| formula | symmetry | system | functional | remark | result | experiment |
|---|---|---|---|---|---|---|
| Ba2NiAuAs2 | P-6m2 | - | r²SCAN+rVV10 | - | plasma frequency 3.04 eV; rms Fermi velocity 5.12 ×10⁵ m/s; resistivity times mean free path 31.3 ×10⁻¹⁶ Ω m²; lowest plasma frequency 0.21 eV; highest plasma frequency 3.72 eV; resistivity times mean free path along best axis 21.0 ×10⁻¹⁶ Ω m² | - |
| orthorhombic YMgPt4Si2 | Amm2, No. 38 | - | r²SCAN | - | states at Fermi level with spin-orbit coupling 0.32 per eV per atom; cohesive energy with spin-orbit coupling 5.42 eV/atom | - |
| orthorhombic La2CuN3 | Immm, No. 71 | +2.4% biaxial strain in the (100) plane | r²SCAN | - | density of states within about 0.2 eV of the Fermi level 0.570 states/eV per atom; spin polarisation near the Fermi level -42.81 %; largest spin moment on one atom 0.113 μB; energy relative to the unstrained cell 15.21 meV/atom; mean in-plane stress, positive in tension 6.354 GPa | - |
| Si40N40O20 glass | - | selenium atom occupying a nitrogen site | HSE | this method failed its lab check in oxides; a learned potential made the glass; often metastable; the carrier often lies away from the defect | standard deviation over sites of the transition level above valence band (+2/+1) 0.63 eV | - |
| triclinic SbCNS3F6 | P-1, No. 2 | - | r²SCAN+rVV10 | - | volume 15.3 Å³ per atom | volume = 16.53 Å³/atom (173 K, diffraction) |
| hexagonal ScNi2Ga | P63/mmc, No. 194 | - | r²SCAN | - | nearest neighbours (Ni–Ga) 2.42 Å; nearest neighbours (Sc–Ni) 2.65 Å | - |
| hexagonal Ti6PdBi2 | P-62m, No. 189 | - | r²SCAN | - | largest spin moment within a sphere 0.76 μB | - |
| tetragonal LaNiZnGa2 | I-4m2, No. 119 | - | r²SCAN | - | lowest optical phonon at the zone centre (negative if imaginary) 39.06 cm⁻¹ | - |
| monoclinic Ca2LaInTe4 | P2/m, No. 10 | - | r²SCAN+rVV10 | - | electrons per atom (filled shells, La 5d) 1.8; electrons per atom (filled shells, La 4f) 0.2; band centre from the Fermi level (filled shells, La 4f) -2.42 eV; electrons per atom (filled shells, In 5s) 1.9; band centre from the Fermi level (filled shells, In 5s) -3.34 eV; electrons per atom (filled shells, In 5p) 1.2 | - |
| hexagonal La2RhAl3 | P63/mmc, No. 194 | - | r²SCAN | - | absorption of a small sphere in water (400 to 700 nm) 13 μm²/μm³; absorption of a small sphere in water (700 to 1350 nm) 4.4 μm²/μm³ | - |
| monoclinic Li2VO2F | C2/m, No. 12 | - | r²SCAN+SOC | - | orbital moments (spins along b, V) -0.036 μB | - |
| monoclinic In2AlGaS4 | Cm, No. 8 | - | r²SCAN+D3(BJ) | - | volume 23.4 Å³ per atom | - |
| tetragonal MgCu4P2 | P42/mnm, No. 136 | -0.8% biaxial strain in the (001) plane | HSE | - | calculated band gap 0.00 eV | - |
| Zr3Rh | I-42m | - | r²SCAN | - | mean Bader charge (Zr) 0.80 e; mean Bader charge (Rh) -2.41 e | - |
| tetragonal AgBe2InTe4 | I-4, No. 82 | light: sun, lifetime: 1, gap: HSE06, bands: semilocal | HSE06, with r²SCAN's spin-orbit correction | - | calculated band gap in the cell 1.41 eV | - |
| skutterudite EuFe4P12 | - | - | r²SCAN | - | magnetisation 0.26 T; spin polarisation at Fermi level 84 % | - |
| hexagonal Ru (0001) on cubic NaI (100) | - | - | r²SCAN+rVV10 with HSE06 band edges | this method failed a lab check: a barrier's change between two metals on one substrate | electron barrier 1.53 eV; hole barrier 2.94 eV | - |
| Zr33.33O66.67 glass | - | bromine interstitial defect | HSE | this method failed its lab check; a learned potential made the glass | standard deviation over sites of the transition level above valence band (+1/0) 0.37 eV; standard deviation over sites of the transition level above valence band (0/-1) 0.25 eV; standard deviation over sites of the transition level above valence band (+1/-1) 0.26 eV | - |
| triclinic C10H8Cl2N2O3S2Sb2 | P-1, No. 2 | - | r²SCAN+rVV10 | - | mean Bader basin volume (N) 10.0 Å³; mean Bader basin volume (H) 6.1 Å³; mean Bader basin volume (Sb) 23.5 Å³; mean Bader basin volume (C) 10.9 Å³; mean Bader basin volume (O) 14.8 Å³; mean Bader basin volume (S) 27.9 Å³ | - |
| monoclinic Li2MgSnS4 | P2/m, No. 10 | - | GGA-PBEsol | - | lowest optical phonon at the zone centre (negative if imaginary) 92.39 cm⁻¹ | - |
| trigonal RbLiSeCl6 | P312, No. 149 | - | HSE | - | calculated band gap 3.89 eV | - |
| trigonal Dy2O2(CN2) | P-3m1, No. 164 | - | r²SCAN | - | rms displacement along one axis at 298 K (Dy) 0.068 Å; rms displacement along one axis at 298 K (C) 0.083 Å; rms displacement along one axis at 298 K (O) 0.078 Å; rms displacement along one axis at 298 K (N) 0.099 Å | - |
| rhombohedral Ge2S3H2 | R-3, No. 148 | +0.75% biaxial strain in the (0001) plane | r²SCAN+D3(BJ) | - | electron effective mass 0.76 electron masses | - |
| orthorhombic Y2HfS5 | Cmcm, No. 63 | - | r²SCAN+rVV10 | - | volume 26.6 Å³ per atom | Y2HfS5 (Pnma): volume = 19.96 Å³/atom (diffraction) |
| cubic RbCaF3 | - | - | BLYP | - | isotropic shear modulus 25.5 GPa; isotropic Young's modulus 64.5 GPa; isotropic Poisson's ratio 0.264; elastic constant C11 95.3 GPa; elastic constant C12 20.7 GPa; elastic constant C13 20.7 GPa | shear modulus = 27.28 GPa (perovskite, 298 K, Hill average of measured single-crystal constants, ultrasonic pulse), Poisson's ratio = 0.27 (cubic perovskite, 298 K, Hill average of measured single-crystal elastic constants, ultrasonic pulse) |
| orthorhombic CaZnO2 | Pna21, No. 33 | - | r²SCAN | signs depend on the cell's orientation | Pockels coefficient (r33) 1.19 pm/V; Pockels coefficient (r13) 1.08 pm/V; Pockels coefficient (r23) 0.49 pm/V; Pockels coefficient (r51) 0.43 pm/V; Pockels coefficient (r42) 0.22 pm/V | - |
| orthorhombic Sr2AgHgCdV3O12(101) | Ibca, No. 73 | - | r²SCAN | perhaps lowered by a distortion | surface energy 0.84 J/m² | - |
| tetragonal CdPbP2 | P-4m2, No. 115 | - | r²SCAN | - | density of states within about 0.2 eV of the Fermi level 0.071 states/eV per atom | - |
| monoclinic ZrBi2 | C2/m, No. 12 | - | r²SCAN+rVV10 | - | colour CIELAB (L*) 76; colour CIELAB (a*) -1; colour CIELAB (b*) -2; colour CIELAB (C*) 2 | - |
| GeRuS | Pmn21 | at 300 K | r²SCAN | - | frequency below which heat is carried (50%) 75 cm-1; frequency below which heat is carried (90%) 122 cm-1 | - |
| tetragonal HfCoGa2 | I4mm, No. 107 | - | r²SCAN | - | plasma frequency 1.24 eV; rms Fermi velocity 1.52 ×10⁵ m/s; resistivity times mean free path 54.0 ×10⁻¹⁶ Ω m²; lowest plasma frequency 0.92 eV; highest plasma frequency 1.37 eV; resistivity times mean free path along best axis 45.6 ×10⁻¹⁶ Ω m² | - |
| WMo2MnB4 | Amm2 | - | r²SCAN | - | shear modulus 194 GPa; Young's modulus 476 GPa; Poisson ratio 0.23; density 9.87 g/cm³; hydrostatic bulk modulus 292 GPa; universal anisotropy index 0.14 | - |